Calculated properties

C10H14F6N2O4V2 (P-1) by r²SCAN+rVV10 -> mean Bader basin volume (N) 13.3 Å³, mean Bader basin volume (H) 3.6 Å³, mean Bader basin volume (V) 7.2 Å³, mean Bader basin volume (C) 10.0 Å³, mean Bader basin volume (O) 16.4 Å³, mean Bader basin volume (F) 14.6 Å³
C2H8N5O3P (No. 14) by HSE06 -> computed least direct gap 5.42 eV, computed band gap with spin-orbit coupling 5.42 eV
Cu2B2SeS3 (No. 5), F on the S site, site 4c at 0.25 0.77 0.31, in the growth that favours it most by r²SCAN with HSE06 band edges (remark: further charges may be stable) -> formation energy with Fermi level at valence band top (charge +1) 0.93 eV, formation energy with Fermi level at valence band top (charge 0) 2.70 eV, formation energy with Fermi level at valence band top (charge -1) 4.45 eV
Mg3VRh4 (No. 166) by r²SCAN+rVV10 -> density of states within about 0.4 eV of the Fermi level 0.425 states/eV per atom
La8GeSb3Te4 (No. 166) by r²SCAN+rVV10 -> plasma frequency 3.50 eV, rms Fermi velocity 6.46 ×10⁵ m/s, resistivity times mean free path 26.4 ×10⁻¹⁶ Ω m², lowest plasma frequency 3.45 eV, highest plasma frequency 3.53 eV, resistivity times mean free path along best axis 26.3 ×10⁻¹⁶ Ω m²
SrInAlS4 (No. 125), on the lattice of SrGaAlS4 by evGW@r²SCAN -> computed band gap 4.72 eV
Sr2Si5N8 (No. 31), (001) facet, Si-terminated, with Sr beneath by r2SCAN -> work function 3.75 eV
La2Zr2O7(110) covered by Cu2HgGeS4(110) by r²SCAN+rVV10 -> work of separation 0.496 J/m², shortest distance across 1.87 Å, interface dipole 1.69 eV
Mg2Ti3O8 (No. 186), O vacancy, site 6c at 0.16 0.84 0.27, in the growth that favours it most by r²SCAN with HSE06 band edges (remark: further charges may be stable) -> formation energy with Fermi level in mid gap -1.49 eV
Gd2YNiPt2Sn3 (No. 38) by r2SCAN -> field gradient Vzz (Gd) 8.50 ×10²¹ V/m², field gradient's asymmetry (Gd) 0.34, quadrupole coupling size (Gd) 261 MHz, highest NQR line (Gd) 133 MHz, field gradient Vzz (Y) 4.23 ×10²¹ V/m², field gradient's asymmetry (Y) 0.48
YFe3Co2 (No. 191) by r2SCAN -> volume 14.5 Å³ per atom
CaInF5 (C2/c), Sm on Ca's site by r²SCAN with HSE06 band edges -> zero phonon line (hole capture at charge 0) 5.60 eV, relaxation energy (hole capture at charge 0) 2.35 eV, mean phonon energy (hole capture at charge 0) 42 meV, lower bound on the Huang Rhys factor (hole capture at charge 0) 56.4, classical barrier to nonradiative capture (hole capture at charge 0) 1.13 eV, emission peak if radiative (hole capture at charge 0) 3.25 eV
Zn2Pt2O7 (Fd-3m) by r2SCAN -> mean spins with what they induce (Pt) 0.58 μB
lomonosovite (Na5Ti2Si2O9(PO4)) by r2SCAN -> electrons per atom (filled shells, Ti 3d) 1.9, band centre from the valence band top (filled shells, Ti 3d) -3.56 eV, electrons per atom (filled shells, Si 3p) 0.9, band centre from the valence band top (filled shells, Si 3p) -4.62 eV, electrons per atom (filled shells, P 3p) 1.1, band centre from the valence band top (filled shells, P 3p) -4.49 eV
CdZn2Te3 (No. 9) by r²SCAN+rVV10 -> mean Bader charge (Cd) 0.59 e, mean Bader charge (Zn) 0.60 e, mean Bader charge (Te) -0.60 e
In6SnI8 (No. 148) by r²SCAN+rVV10 -> field gradient Vzz (In) -2.26 ×10²¹ V/m², field gradient's asymmetry (In) 0.56, quadrupole coupling size (In) 42.1 MHz, highest NQR line (In) 6.84 MHz, field gradient Vzz (Sn) 1.08 ×10²¹ V/m², field gradient's asymmetry (Sn) 0.00
NbPtSi (No. 62) by PBEsol+DMFT -> largest lasting moment of a d shell in the paramagnet 0.097 μB, largest instantaneous moment of a d shell 1.741 μB, mass enhancement of the quasiparticles 1.096
Ni3FeS4 (No. 215) by r2SCAN -> density 4.39 g/cm³, energy above competing phases 43 meV/atom, cohesive energy 4.26 eV/atom, states at Fermi level 0.50 per eV per atom
Bi2Mo3O12 (P21/c), Mo on Bi's site, site 4e at 0.09 0.13 0.42 by r²SCAN with HSE06 band edges (remark: further charges may be stable) -> transition level above valence band (+3/+2) 1.98 eV, transition level below conduction band (+3/+2) 1.70 eV, transition level above valence band (+2/+1) 2.25 eV, transition level below conduction band (+2/+1) 1.44 eV, transition level above valence band (+1/-1) 2.77 eV, transition level below conduction band (+1/-1) 0.91 eV
GeAs2O4 (P21/c), Ge vacancy, in the growth that favours it most by r²SCAN with HSE06 band edges (remark: further charges may be stable) -> formation energy with Fermi level in mid gap -0.99 eV
Cu3Mn(SeO3)4 (No. 2) by HSE06 -> sizes of the largest moments within atomic spheres (Mn) 4.12 μB, sizes of the largest moments within atomic spheres (Cu) 0.76 μB
Y5Zn2Te2 (No. 63) by r²SCAN+rVV10 -> states at Fermi level with spin-orbit coupling 0.67 per eV per atom
VMnRu2 (No. 123) by r2SCAN -> electrons per atom (filled shells, V 3d) 3.8, band centre from the Fermi level (filled shells, V 3d) -2.76 eV, electrons per atom (filled shells, Mn 3d) 5.5, band centre from the Fermi level (filled shells, Mn 3d) -3.05 eV, electrons per atom (filled shells, Ru 4d) 7.4, band centre from the Fermi level (filled shells, Ru 4d) -3.15 eV
Ca2V2O7 (P-1) by HSEsol -> computed band gap 4.52 eV [measured: band gap = 2.67 eV (powder, UV-visible absorption edge)]
RbAgNpS3 (No. 63) by r²SCAN+rVV10 -> energy above hull 0.0 meV/atom, cohesive energy 4.46 eV/atom, density 5.71 g/cm³, formation energy with spin-orbit coupling -1.431 eV/atom
NaAgF4 (No. 140), (001) facet, terminated by a half-occupied layer of Ag, with 2 F beneath by r2SCAN -> surface energy 0.49 J/m²
BeTe(110) covered by ZnAl2S4(110) by r²SCAN+rVV10 -> work of separation 0.479 J/m², shortest distance across 2.13 Å, interface dipole -0.724 eV
Rb3Ac3PuO8 (No. 166) by r2SCAN -> energy above hull 36 meV/atom, cohesive energy 5.47 eV/atom, density 6.62 g/cm³, formation energy with spin-orbit coupling -2.891 eV/atom
Ba3Pd7Cu2 (No. 166) by r2SCAN -> field gradient Vzz (Cu) -5.27 ×10²¹ V/m², field gradient's asymmetry (Cu) 0.00, quadrupole coupling size (Cu) 28.0 MHz, highest NQR line (Cu) 14.0 MHz
Li6MoN4 (No. 137) by r2SCAN -> mean phonon frequency (Li) 430 cm-1, mean phonon frequency (Mo) 288 cm-1, mean phonon frequency (N) 499 cm-1
amorphous Ga0.7Al0.3O0.91N0.39–InAlAs2 interface by r²SCAN with hybrid band edges (remark: a learned potential made the glass; this method failed its lab check) -> electron barrier 0.018 eV, hole barrier 2.652 eV
a-Si91H9 (mass density 2.272 g cm⁻³) by r²SCAN+rVV10 (remark: a learned potential made the glass; this method failed its lab check; its conductivities tend to be low) -> Allen-Feldman thermal conductivity (600 K) 0.785 W/(m K)